r2SCAN+rVV10 run on chromium ditelluride (CrTe2) (No. 12) finished: energy of formation = -0.4 eV/atom
r²SCAN run on Sc4TiAu5 (No. 123) finished: mean Bader charge (Sc) = 1.66 e, mean Bader charge (Ti) = 1.36 e, mean Bader charge (Au) = -1.60 e
r2SCAN+rVV10 run on MgSnAsP (No. 9) finished: elastic constant (C11) = 98.9 GPa, elastic constant (C12) = 30.6 GPa, elastic constant (C13) = 49.2 GPa, elastic constant (C22) = 98.8 GPa, elastic constant (C23) = 49.1 GPa, elastic constant (C33) = 79.8 GPa
WC run on CoAg4Sn (No. 12) finished: theoretical band gap = 0.0 eV
r²SCAN run on Y5Si2B8 (No. 127) finished: absorption of a small sphere in water (400 to 700 nm) = 16 μm²/μm³, absorption of a small sphere in water (700 to 1350 nm) = 6.8 μm²/μm³
r²SCAN run on MoWSb3 (No. 8), at 2 GPa finished: volume = 21 Å³/atom
MS-B86bl run on corundum-type vanadium sesquioxide, +1% (11-20) biaxial strain, out-of-plane dimension fixed finished: density of states within about 0.2 eV of the Fermi level = 0.333 states/eV per atom, spin polarisation near the Fermi level = 100 %, largest spin moment on one atom = 1.918 μB; vs experiment: unstrained V2O3 (R-3c): ordered moment = 1.2 μB (for V)
r2SCAN with HSE06 band edges run on TiSi contact to Si(001), with segregated In (remark: this method failed its lab check) finished: electron barrier = 0.54 eV, hole barrier = 0.58 eV
r2SCAN+D3(BJ) run on SrPdO3 (C2/m), +2% biaxial strain in the (010) plane, other dimensions held finished: mean electronic relative permittivity = 5.455, long-wavelength refractive index (mean over directions) = 2.336
r²SCAN run on Y4IrGa3 (No. 25) finished: theoretical band gap = 0.0 eV
HISS run on platinum(II) sulfide (PtS) (No. 160) finished: volume = 17 Å³/atom; vs experiment: PtS (P42/mmc): volume = 18.36 Å³/atom (diffraction)
r²SCAN run on Ca4Mg3Ag (No. 123), (001) surface, Mg-terminated, with Ca, Mg, Ca and Mg beneath and, on the other side, Ca-terminated, with Ag beneath finished: mean surface energy = 0.69 J/m², mean tensile surface stress averaged over directions = 0.8 N/m
r2SCAN+rVV10 run on LiCuPaTe3 (No. 63) finished: quadrupole coupling size (Cu) = 5.38 MHz, highest NQR line (Cu) = 2.94 MHz
r²SCAN run on Y2Nb2C3 (No. 12) finished: elastic constant (C44) = 112 GPa, elastic constant (C55) = 111 GPa, elastic constant (C66) = 112 GPa, elastic constant (C15) = 36.6 GPa, elastic constant (C25) = -5.0 GPa, elastic constant (C35) = 38.4 GPa
r²SCAN run on CuMg4O5 (No. 12), at T = 300 K finished: cubic forces at classical thermal displacements percent of harmonic = 14, four phonon percent of heat carrying phonons scattering = 9, tunnelling percent of conductivity = 4
r²SCAN run on Ti2NiPd6 (No. 69) finished: elastic constant (C44) = 67.8 GPa, elastic constant (C55) = 92.9 GPa, elastic constant (C66) = 82.7 GPa